Computed values

Compound & Space group & Case & Functional & Remark & Result & measured \\
\hline
NSiTi & No. 109 & - & DFT (PBEsol) & - & near-Fermi-level density of states (DOS, window half-width ≈ 0.2 eV) 0.751 states/eV per atom; Drude plasma energy ħω_p averaged over directions 3.660 eV; free-carrier plasma energy in the ab plane 3.839 eV; unscreened plasma frequency along c 3.273 eV; orientation-averaged ρλ product 10.65 10⁻¹⁶ Ω m²; in-plane ρλ product 9.476 10⁻¹⁶ Ω m² & - \\
CGe$_2$Si & No. 115 & - & DFT (PBEsol) & - & near-Fermi-level density of states (DOS, window half-width ≈ 0.2 eV) 0.072 states/eV per atom; arithmetic mean of the Voigt and Reuss shear moduli 75.64 GPa; E$_{VRH}$ 184.9 GPa; elastic constant C$_{11}$ 204.7 GPa; elastic constant C$_{12}$ 50.73 GPa; elastic constant C$_{13}$ 70.48 GPa & - \\
W7Ti & Pm-3 & - & DFT (PBE) & doubtful & near-Fermi-level density of states (DOS, window half-width ≈ 0.2 eV) 0.758 states/eV per atom & - \\
face-centered cubic platinum & - & +1.5% isotropic strain within the (001) plane & DFT-LDA & - & near-Fermi-level density of states (DOS, window half-width ≈ 0.2 eV) 1.792 states/eV per atom; ⟨v$_F$⟩ 4.245 10⁵ m/s; Drude plasma energy ħω_p averaged over directions 8.840 eV; free-carrier plasma energy in the ab plane 8.822 eV; unscreened plasma frequency along c 8.874 eV; orientation-averaged ρλ product 3.490 10⁻¹⁶ Ω m² & unstrained Pt (Fm-3m): plasma energy 6.6 eV (300 K, infrared Drude fit) \\
AgNi$_2$Sn & No. 225 & - & DFT (PBEsol) & - & near-Fermi-level density of states (DOS, window half-width ≈ 0.2 eV) 0.553 states/eV per atom; ⟨v$_F$⟩ 6.270 10⁵ m/s; arithmetic mean of the Voigt and Reuss shear moduli 34.19 GPa; E$_{VRH}$ 95.72 GPa; elastic constant C$_{11}$ 168.6 GPa; elastic constant C$_{12}$ 154.1 GPa & - \\
CsCl-type FeTi & - & - & DFT-LDA & - & near-Fermi-level density of states (DOS, window half-width ≈ 0.2 eV) 0.313 states/eV per atom; ⟨v$_F$⟩ 4.277 10⁵ m/s; arithmetic mean of the Voigt and Reuss shear moduli 102.8 GPa; E$_{VRH}$ 267.9 GPa; elastic constant C$_{11}$ 439.2 GPa; elastic constant C$_{12}$ 120.5 GPa & C11 310 GPa (B2 (CsCl type), ultrasonic resonance and velocity), C12 86 GPa (B2 (CsCl type), ultrasonic resonance and velocity) \\
Heusler InMgNi$_2$ & - & - & DFT-LDA & - & near-Fermi-level density of states (DOS, window half-width ≈ 0.2 eV) 0.553 states/eV per atom; ⟨v$_F$⟩ 6.085 10⁵ m/s & - \\
hcp cadmium & - & +1.5% isotropic strain within the (10-10) plane & DFT (PBE) & doubtful & near-Fermi-level density of states (DOS, window half-width ≈ 0.2 eV) 0.283 states/eV per atom; strain energy 3.356 meV per atom & - \\
RuNbN2 & P-6m2 & on the lattice of TaNbN2 & r2SCAN meta-GGA & - & near-Fermi-level density of states (DOS, window half-width ≈ 0.2 eV) 0.949 states/eV per atom; ⟨v$_F$⟩ 2.581 10⁵ m/s; Drude plasma energy ħω_p averaged over directions 4.324 eV; free-carrier plasma energy in the ab plane 3.927 eV; unscreened plasma frequency along c 5.024 eV; orientation-averaged ρλ product 8.137 10⁻¹⁶ Ω m² & - \\
Al$_2$TaW & No. 123 & - & PBEsol+SOC & - & near-Fermi-level density of states (DOS, window half-width ≈ 0.2 eV) 0.627 states/eV per atom; ⟨v$_F$⟩ 4.413 10⁵ m/s & - \\
(001) rock-salt scandium antimonide surface & - & 8.8 Å thick & DFT (PBEsol) & - & near-Fermi-level density of states (DOS, window half-width ≈ 0.2 eV) 0.179 states/eV per atom & - \\
PdRuGe & F-43m & - & r2SCAN meta-GGA & - & near-Fermi-level density of states (DOS, window half-width ≈ 0.2 eV) 0.745 states/eV per atom; ⟨v$_F$⟩ 4.895 10⁵ m/s; arithmetic mean of the Voigt and Reuss shear moduli 53.58 GPa; E$_{VRH}$ 146.8 GPa; isotropic Poisson ratio (VRH) 0.370; speed of sound (longitudinal, polycrystalline) 5.147 km s⁻¹ & - \\
hcp La & P63/mmc & - & DFT (PBEsol) & - & near-Fermi-level density of states (DOS, window half-width ≈ 0.2 eV) 1.752 states/eV per atom & - \\
TaTi$_2$W & No. 225 & - & r2SCAN meta-GGA & - & near-Fermi-level density of states (DOS, window half-width ≈ 0.2 eV) 1.735 states/eV per atom; ⟨v$_F$⟩ 3.973 10⁵ m/s; arithmetic mean of the Voigt and Reuss shear moduli 30.74 GPa; E$_{VRH}$ 87.12 GPa; elastic constant C$_{11}$ 200.7 GPa; elastic constant C$_{12}$ 162.6 GPa & - \\
ordered Nb$_{0.5}$Ta$_{0.5}$Mo & No. 225 & - & DFT (PBEsol) & - & near-Fermi-level density of states (DOS, window half-width ≈ 0.2 eV) 0.587 states/eV per atom; ⟨v$_F$⟩ 8.032 10⁵ m/s & - \\
GaInPSb & No. 99 & in the InGaAsSb lattice & optB88-vdW & - & near-Fermi-level density of states (DOS, window half-width ≈ 0.2 eV) 0.416 states/eV per atom; ⟨v$_F$⟩ 7.084 10⁵ m/s & - \\
Co2PdNi2 & I4mm & (110) surface, 3.5 Å film & r2SCAN meta-GGA & - & near-Fermi-level density of states (DOS, window half-width ≈ 0.2 eV) 0.945 states/eV per atom; degree of spin polarisation around E$_F$ -61.92 %; largest single-site spin moment (m$_{max}$) 2.126 μB & - \\
Pd & Fm-3m & +1.12% shear strain between [110] and [001] & AM05 & - & near-Fermi-level density of states (DOS, window half-width ≈ 0.2 eV) 2.112 states/eV per atom; ⟨v$_F$⟩ 2.962 10⁵ m/s; Drude plasma energy ħω_p averaged over directions 7.511 eV; orientation-averaged ρλ product 3.999 10⁻¹⁶ Ω m²; strain energy 0.426 meV per atom; shear stress component 0.876 GPa & unstrained Pd (Fm-3m): plasma energy 6.5 eV (crystalline, Drude fit) \\
GaZr$_2$ & No. 140 & - & WC & - & near-Fermi-level density of states (DOS, window half-width ≈ 0.2 eV) 0.924 states/eV per atom & - \\
AuLiSn & No. 194 & - & r²SCAN+rVV10 & - & near-Fermi-level density of states (DOS, window half-width ≈ 0.2 eV) 0.260 states/eV per atom & - \\
TaWMo3N5 & P3m1 & - & DFT (PBEsol) & - & near-Fermi-level density of states (DOS, window half-width ≈ 0.2 eV) 0.433 states/eV per atom & - \\
fcc titanium & - & - & r2SCAN meta-GGA & - & near-Fermi-level density of states (DOS, window half-width ≈ 0.2 eV) 1.555 states/eV per atom; ⟨v$_F$⟩ 3.517 10⁵ m/s; Drude plasma energy ħω_p averaged over directions 5.641 eV; orientation-averaged ρλ product 5.941 10⁻¹⁶ Ω m² & Ti (P63/mmc): plasma energy 2.52 eV (Drude fit by eye to infrared optical constants) \\
Cu & Fm-3m & at 1.5 GPa & DFT (PBE) & - & near-Fermi-level density of states (DOS, window half-width ≈ 0.2 eV) 0.296 states/eV per atom; ⟨v$_F$⟩ 10.93 10⁵ m/s; Drude plasma energy ħω_p averaged over directions 9.124 eV; orientation-averaged ρλ product 6.491 10⁻¹⁶ Ω m² & Cu (Fm-3m) at ambient pressure: plasma energy 8.76 eV (Drude fit to optical data) \\
NaZn$_3$ & No. 221 & - & DFT (PBEsol) & doubtful & near-Fermi-level density of states (DOS, window half-width ≈ 0.2 eV) 0.320 states/eV per atom; ⟨v$_F$⟩ 11.69 10⁵ m/s & - \\